Task: estimate the r2SCAN result for trigonal GaRbSbH (P3m1, trigonal).
Answer: unit cell dimension a 4.395 Å and cell parameter along the c axis 6.302 Å

Q: What does r2SCAN give for trigonal ordered Sn$_{0.5}$Ge$_{0.5}$Pb$_{2}$ (P$\bar{3}$m1, trigonal) (at 3 GPa)?
A: The unit cell dimension a is 4.551 Å, the cell parameter along the c axis is 23.21 Å, the theoretical density is 8.137 g cm⁻³, the average nearest-neighbour interatomic distance is 2.795 Å, the minimum distance from Pb to its nearest neighbors is 2.698 Å and the maximum first-shell bond length around lead is 2.903 Å.

Task: estimate the optB86b-vdW result for FeSi-type OsSi (P213).
Answer: unit cell dimension a 4.777 Å
Experimentally, it has a = 4.727 Å (experimental value quoted from Göransson et al.).

Task: estimate the HSE06 result for cubic magnesium ruthenium hydride Mg$_{2}$RuH$_{6}$ (Fm$\bar{3}$m, cubic).
Answer: unit cell dimension a 6.577 Å, theoretical density 3.636 g cm⁻³, average nearest-neighbour interatomic distance 1.814 Å, minimum distance from Ru to its nearest neighbors 1.668 Å and maximum first-shell bond length around ruthenium 1.668 Å

Q: What does HSE06 give for rhombohedral indium vanadium oxide In$_{3}$VO$_{7}$ (R3m, rhombohedral) (+1% biaxial strain in the (0001) plane)?
A: The unit cell dimension a is 8.753 Å, the cell parameter along the c axis is 7.441 Å, the theoretical density is 5.119 g cm⁻³, the average nearest-neighbour interatomic distance is 1.892 Å, the minimum distance from In to its nearest neighbors is 2.054 Å and the maximum first-shell bond length around indium is 2.281 Å.

Task: estimate the r2SCAN result for substitutional germanium on the aluminum site (GeAl) (3-fold site) in hexagonal Ba-Al compound Ba$_{3}$Al$_{5}$ (P6$_{3}$/mmc, hexagonal) (1 in 20).
Answer: unit cell dimension a 6.001 Å, cell parameter along the c axis 14.91 Å, average bond length at the dopant site (3 nearest neighbors) 2.697 Å and volume change per atom -0.826 %

Task: estimate the r2SCAN result for orthorhombic titanium antimonide Ti$_{5}$Sb (Cmmm, orthorhombic).
Answer: unit cell dimension a 4.043 Å, length of lattice vector b 13.18 Å, cell parameter along the c axis 3.990 Å, theoretical density 5.640 g cm⁻³ and average nearest-neighbour interatomic distance 2.840 Å

Q: What does HSE06 give for wittichenite Cu$_{3}$BiS$_{3}$?
A: The unit cell dimension a is 6.786 Å, the length of lattice vector b is 7.940 Å and the cell parameter along the c axis is 10.371 Å.
When it is measured, a = 6.716, b = 7.723, c = 10.395 Å (diffraction, on the paper's own axes).

Task: estimate the r2SCAN result for substitutional iron on the nickel site (FeNi) in hexagonal niobium nickel indium carbide Nb$_{4}$NiInC$_{2}$ (P$\bar{6}$m2, hexagonal) (1 in 4).
Answer: unit cell dimension a 3.138 Å, cell parameter along the c axis 13.70 Å, average bond length at the dopant site (6 nearest neighbors) 2.658 Å and volume change per atom 0.329 %

Q: What does r2SCAN give for orthorhombic hafnium titanium carbide HfTi$_{2}$C (Cmmm, orthorhombic)?
A: The unit cell dimension a is 4.607 Å, the length of lattice vector b is 8.771 Å, the cell parameter along the c axis is 3.090 Å, the theoretical density is 7.613 g cm⁻³ and the average nearest-neighbour interatomic distance is 2.147 Å.

Task: estimate the PBE0 result for hexagonal Cs$_{2}$W$_{3}$O$_{12}$Te (P6$_{3}$, hexagonal).
Answer: unit cell dimension a 7.325 Å and cell parameter along the c axis 12.768 Å
Measurements on it find a = 7.328, c = 12.408 Å (296 K, diffraction).

Task: estimate the r2SCAN result for trigonal Al$_{3}$N$_{2}$P (P3m1, trigonal).
Answer: unit cell dimension a 3.335 Å, cell parameter along the c axis 16.52 Å, theoretical density 2.920 g cm⁻³ and average nearest-neighbour interatomic distance 1.964 Å